Simulation summary

formula & space group & case & measured & theory & volume [Å³/atom] \\
\hline
YNi$_{4}$Sn & Cmmm & - & - & HSE06 & 15 \\
antifluorite K$_{2}$S & - & - & volume = 33.65 Å³/atom (diffraction) & SCAN & 33 \\
C10H12F8 & P21/c & - & - & r2SCAN+rVV10 & 8 \\
Li$_{2}$PbZrF$_{8}$ & I$\bar{4}$ & - & - & r²SCAN & 12 \\
V6WSn & Pm-3 & - & - & LDA & 14 \\
Cd$_{5}$S$_{2}$Se$_{3}$ & Imm2 & - & - & SOGGA & 27 \\
VNiB$_{3}$ & Cmcm & - & - & PBEsol & 8 \\
CaLaAuCu & F-43m & - & - & r²SCAN & 24 \\
WNF & I4$_{1}$/a & - & - & r²SCAN & 12 \\
YHS & P-6m2 & - & - & r²SCAN & 15 \\
CuSi & Immm & P = 5 GPa & - & r2SCAN+rVV10 & 13 \\
La$_{2}$Hf$_{2}$O$_{5}$Se$_{2}$ & I4/mmm & biaxial ε$_{∥}$ = +0.75%, (001) plane & - & r²SCAN & 19 \\
La$_{6}$Ge$_{3}$SeS$_{2}$ & C2/m & - & - & r2SCAN+rVV10 & 29 \\
CsNp$_{2}$O$_{7}$ & Pm & - & - & r2SCAN+U & 17 \\
CuNbO$_{4}$ & C2/m & - & - & r²SCAN & 12 \\
Ca$_{2}$Mg$_{3}$Cu$_{2}$ & Cmmm & - & - & r²SCAN & 23 \\